Rb₃KCl₄ [Pm3̄m] | PBEsol (remark: doubtful) | harmonic mean of the directional hole effective masses 1.601 mₑ
potassium iododichloride (KICl₂) [P6₃/mmc] | r2SCAN | ΔHf -1.21 eV/atom
Cd5Se2Te3 [Cm], neutral Se-on-Te antisite (site 2 of 3), 30-atom cell, from the pure elements | PBEsol | formation energy -0.34 eV
zinc tetraphosphide (ZnP₄) [P4₁2₁2] | r2SCAN | calculated band gap Eg 1.14 eV
B2 IrAl [Pm-3m], -0.5% biaxial strain in the (001) plane | PBEsol (remark: without LO-TO splitting) | highest-frequency Γ mode without LO–TO splitting 296 1/cm
Ba₃SrN₂F₂ [Cm] | r2SCAN | ΔHf -1.99 eV/atom
dialuminum triselenide (Al₂Se₃) [Cc] | r2SCAN, with polar phonons by Feynman's polaron | electron large-polaron effective mass 0.274 mₑ
indium monoiodide (InI) [P6₃/mmc], constrained to the LaI lattice | MACE-MPA-0 (machine-learned potential) | bulk modulus 26 GPa
LiTaMoO₆ [R3] | r2SCAN | magnetic moment 0.00 μB per atom
GaAlSb₂ [P4̄m2] | WC | calculated smallest direct gap 0.259 eV
cubic cadmium monosulfide [F4̄3m], at 2 GPa | r2SCAN | cell volume per atom 24.5 A^3/atom; vs experiment: CdS (F-43m) at ambient pressure: volume = 24.81 Å³/atom (diffraction)
Sr₃SCl₄ [P3m1] | r2SCAN | mass density 2.93 g/cc | decomposition energy (negative if stable) 60 meV/atom | cohesive energy of the solid 4.39 eV/atom
boron nitride (BN) [P6̄m2], at 6 GPa | rev-vdW-DF2 | polycrystalline shear modulus in the Voigt-Reuss-Hill approximation 116.3 GPa | E_Hill 288.6 GPa | elastic constant C11 998.6 GPa | elastic constant C12 243.2 GPa | elastic constant C13 6.26 GPa; vs experiment: BN (cubic (c-BN), F-43m) at ambient pressure: shear modulus = 405 GPa; BN (hexagonal, P63/mmc) at ambient pressure: Young's modulus = 85.5 GPa (ceramic, 298 K, hot-pressed, parallel to pressing direction)
LaZn₁₃ [Fm3̄c] | r2SCAN | mass density 7.51 g/cc | decomposition energy (negative if stable) -19 meV/atom | cohesive energy of the solid 1.90 eV/atom | Fermi-level density of states 0.23 per eV per atom
Cs₂FeO(SO₄)F [P2₁/m] | r2SCAN+U | mass density 4.16 g/cc | decomposition energy (negative if stable) 73 meV/atom
zinc-blende BP [F-43m], at 5 GPa | PBEsol on HSE06 bands + SOC | orientation-averaged electron mobility at 300 K 1340 cm² V⁻¹ s⁻¹ | 300 K hole mobility μp, avg. over crystal directions 976.7 cm² V⁻¹ s⁻¹; vs experiment: BP (F-43m): hole mobility = 500 cm²/(V s) (1e+18 carriers per cm³, 295 K); BP (zincblende, F-43m) at ambient pressure: electron mobility = 40 cm²/(V s) (300 K, approximate)
hexagonal tantalum diboride, at 2 GPa | PBEsol | cell volume per atom 9.0 A^3/atom; vs experiment: TaB2 (P6/mmm) at ambient pressure: volume = 8.98 Å³/atom (diffraction)
zinc telluride (ZnTe), under biaxial strain of +1.6% in the (001) plane | PBE+D3(BJ) | minimum optical phonon frequency ω_min at the Γ point (imaginary modes negative) 190.7 1/cm
Ca₂BC₂N₂(CN) [P1] | r2SCAN+rVV10 | cell volume per atom 15.2 A^3/atom
B1 lithium chloride, at 2 GPa | PBE | cell volume per atom 16.2 A^3/atom; vs experiment: LiCl (Fm-3m) at ambient pressure: volume = 17.00 Å³/atom (diffraction)
TiAl3-type InPd3 [I4/mmm] | LDA (VWN) | DOS near EF (about ±0.2 eV) 0.427 states/eV per atom | avg. Fermi velocity vF 6.156 10⁵ m/s
B1 caesium bromide | HSE06@PBE | calculated smallest direct gap 5.558 eV; vs experiment: CsBr (Pm-3m): band gap = 7.3 eV
LaBO3 [Pnma] | r2SCAN | mass density 5.30 g/cc | cohesive energy of the solid 7.07 eV/atom; vs experiment: LaBO3 (high-temperature monoclinic, P21/m): density = 5.06 g/cm³ (directly measured density)
CaCu₂Sn₂ [C2/m] | r2SCAN | magnetic moment 0.00 μB per atom